Computed values

We ran r2SCAN meta-GGA on Sr2CuNpS5 in Cmc21 and found that its calculated direct band gap is 0.60 eV. When BaV2F7 in P21/c is calculated with r2SCAN+U, the calculated direct band gap is 0.19 eV. When AgAlSe2 in P-4m2 is calculated with HSE06 hybrid DFT, the calculated direct band gap is 1.85 eV and the calculated SOC-corrected band gap is 1.79 eV. In experiments on AgAlSe2 (I-42d), the band gap is 2.55 eV. When chalcopyrite silver aluminum sulfide is calculated with r2SCAN+rVV10, the calculated direct band gap is 2.50 eV. As measured, AgAlS2 (I-42d) has a band gap of 3.13 eV (single crystal, room-temperature gap). We ran r2SCAN+rVV10 on Ba2Ag3US6 in C2/m, #12 and found that its calculated direct band gap is 1.28 eV and its calculated SOC-corrected band gap is 1.11 eV. We ran HSE06 hybrid DFT on Cs3VF8 in P6_3mc, #186 and found that its calculated direct band gap is 1.71 eV and its calculated SOC-corrected band gap is 1.68 eV. We ran HSE06 hybrid DFT on Ag2In2TeSe3 in C2, #5 and found that its calculated direct band gap is 0.92 eV. We ran HSE06 hybrid DFT on BaCuInS3 in Cmcm, #63 and found that its calculated direct band gap is 1.44 eV and its calculated SOC-corrected band gap is 1.44 eV.